First-principles data

Task: estimate the DD-RSH-CAM result for K$_{2}$ScBO$_{4}$ (I$\bar{4}$, no. 82).
Answer: calculated E$_{g}$ 7.48 eV

Q: What does DFT-LDA give for tantalum tin oxide (Ta$_{2}$SnO$_{6}$) (C2/m, no. 12)?
A: The calculated E$_{g}$ is 2.33 eV.

Q: What does r2SCAN meta-GGA give for intermetallic Zr$_{4}$Ru$_{5}$Al (P4/mmm, no. 123)?
A: The calculated E$_{g}$ is 0.00 eV.

Task: estimate the r2SCAN+D4 result for As$_{2}$Te$_{3}$ (R$\bar{3}$c, no. 167).
Answer: calculated E$_{g}$ 0.00 eV
In the lab, As2Te3 (C2/m) shows a band gap of 1.0 eV (298 K).

Task: estimate the HSE06 hybrid DFT result for silver copper fluoride (Ag$_{4}$CuF$_{6}$) (P4/mnc, no. 128).
Answer: calculated E$_{g}$ 2.43 eV

Q: What does HSE06 hybrid DFT give for niobium iodide (Nb$_{3}$I$_{8}$) (P3m1, no. 156)?
A: The calculated E$_{g}$ is 0.98 eV.

Q: What does HSE06 hybrid DFT give for BaCu$_{2}$Te$_{2}$Se$_{6}$ (P$\bar{1}$, no. 2)?
A: The calculated E$_{g}$ is 0.42 eV.

Task: estimate the r2SCAN meta-GGA result for intermetallic Ta$_{2}$Ru$_{3}$Zn (P4/mmm, no. 123).
Answer: calculated E$_{g}$ 0.00 eV

Q: What does HSEsol give for Cd32SnSe23S8 (Cm)?
A: The calculated E$_{g}$ is 0.77 eV.

Q: What does r2SCAN meta-GGA give for RbCdClBr2 (P21/m) (-1.5% biaxial strain in the (001) plane)?
A: The calculated E$_{g}$ is 3.64 eV.

Q: What does HSE06 hybrid DFT give for C7H5Cl2FN2O3 (P-1)?
A: The calculated E$_{g}$ is 4.87 eV.

Q: What does BEEF-vdW give for BeH2 (I-42d) (-3.6% uniaxial strain along [100], other dimensions held)?
A: The calculated E$_{g}$ is 5.43 eV.

Task: estimate the G0W0 with spin-orbit coupling result for SnAs$_{2}$O$_{6}$ (P$\bar{3}$1m, no. 162).
Answer: calculated E$_{g}$ 3.58 eV

Task: estimate the HSE06 hybrid DFT result for AgTi(SO$_{4}$)$_{2}$ (C2/m, no. 12).
Answer: calculated E$_{g}$ 3.21 eV

Q: What does HSE06 hybrid DFT give for K2ThCl8 (C2/m)?
A: The calculated E$_{g}$ is 4.42 eV.

Q: What does GW (G0W0@r2SCAN) give for MgCdGe$_{2}$As$_{4}$ (I$\bar{4}$, no. 82)?
A: The calculated E$_{g}$ is 1.20 eV.

Q: What does HSE06 hybrid DFT give for lithium copper titanium sulfide (LiCu$_{3}$TiS$_{4}$) (P$\bar{4}$3m, no. 215)?
A: The calculated E$_{g}$ is 2.60 eV.
Experiment gives it a band gap of 2.23 eV (powder, diffuse reflectance).

Q: What does DFT-LDA give for La$_{2}$Ru$_{2}$GeSi (P4mm, no. 99) (pressure: 4 GPa)?
A: The calculated E$_{g}$ is 0.00 eV.

Q: What does TASK give for Cd$_{2}$Zn$_{4}$S$_{5}$Te (P3, no. 143) (biaxially strained by -4.5% in the (0001) plane, cell otherwise fixed)?
A: The calculated E$_{g}$ is 3.19 eV.

Q: What does HSE06 hybrid DFT give for palladium bismuth selenide (Pd$_{5}$Bi$_{2}$Se$_{2}$) (C2/m, no. 12)?
A: The calculated E$_{g}$ is 0.00 eV.

Task: estimate the HSE06 hybrid DFT result for CsAlCl4 (Pnma).
Answer: calculated E$_{g}$ 6.98 eV

Q: What does HSE12 give for cesium strontium bismuth oxide (CsSr$_{2}$BiO$_{5}$) (Immm, no. 71)?
A: The calculated E$_{g}$ is 3.13 eV.

Q: What does r2SCAN meta-GGA give for Ga$_{5}$PAs$_{4}$ (I$\bar{4}$m2, no. 119)?
A: The calculated E$_{g}$ is 1.20 eV.
Experiment gives Ga5PAs4 (alloy, F-43m) a band gap of 1.62 eV (300 K).

Q: What does HSEsol give for the (110) Ti$_{4}$CN$_{3}$ surface (P2/c, no. 13) (film thickness 7.6 Å)?
A: The calculated E$_{g}$ is 0.00 eV.